- GdZnAsO (P4/nmm, 8 atoms per cell, single crystal, single-crystal X-ray diffraction): volume of the unit cell (experimental) 140.6 Å³
- ZrNi2Ga (L2_1 Heusler, Fm-3m, 16 atoms per cell, polycrystal, 300 K, powder XRD Rietveld): volume of the unit cell (experimental) 226.8 Å³
- K4OBr2 (anti-K2NiF4 type, I4/mmm, 14 atoms per cell): volume of the unit cell (experimental) 437.5 Å³
- ZrInCu2 (Fm-3m, Z = 4): volume of the unit cell (experimental) 254.6 Å³
- HfAg2S3 (Cmce, Z = 8, diffraction): volume of the unit cell (experimental) 970 Å³
- Ba2NbInO6 (Fm-3m, Z = 4, diffraction): volume of the unit cell (experimental) 568.1 Å³
- EuGa2 (Imma, Z = 4, 293 K, Guinier X-ray powder diffraction): volume of the unit cell (experimental) 270.6 Å³
- La2O3 (C-rare earth (bixbyite), Ia-3, 80 atoms per cell, not the stable form): volume of the unit cell (experimental) 1482 Å³
- C10H10Cl6N2Pd (P-1, Z = 1, 150 K, diffraction): volume of the unit cell (experimental) 401 Å³
- MnSiN2 (Pna21, Z = 4, diffraction): volume of the unit cell (experimental) 173.2 Å³
- Ga3Gd5 (Cr5B3 type, I4/mcm, 32 atoms per cell): volume of the unit cell (experimental) 845.8 Å³
- Fe23B6 (Fm-3m, Z = 4, diffraction): volume of the unit cell (experimental) 1246 Å³
- NH4H2PO4 (I-42d, 48 atoms per cell, powder X-ray diffraction): volume of the unit cell (experimental) 424.7 Å³
- VO (NaCl type, Fm-3m, Z = 4, 298 K): volume of the unit cell (experimental) 67.92 Å³
- Sr5Si3 (I4cm, 32 atoms per cell, diffraction): volume of the unit cell (experimental) 1018 Å³
- Na2MgVF7 (Imma, Z = 4, powder): volume of the unit cell (experimental) 555.6 Å³
- PPd3 (Pnma, Z = 4, diffraction): volume of the unit cell (experimental) 229.6 Å³
- CdCO3 (calcite structure, R-3c, hexagonal axes, 30 atoms per cell, powder, 300 K, energy-dispersive XRD): volume of the unit cell (experimental) 341.3 Å³
- LiMg2Tl (Fm-3m, 16 atoms per cell, diffraction): volume of the unit cell (experimental) 319.6 Å³
- Cs2PtCl6 (K2PtCl6 type, Fm-3m, Z = 4): volume of the unit cell (experimental) 1061 Å³
- InN (wurtzite, P63mc, Z = 2, polycrystal, c-axis oriented): volume of the unit cell (experimental) 62.06 Å³
- FeSe2 (Pnnm, 6 atoms per cell, single crystal): volume of the unit cell (experimental) 99.63 Å³
- YbPS4 (I41/acd, Z = 16, diffraction): volume of the unit cell (experimental) 2159 Å³
- FeSe (NiAs type, P63/mmc, 4 atoms per cell): volume of the unit cell (experimental) 68.39 Å³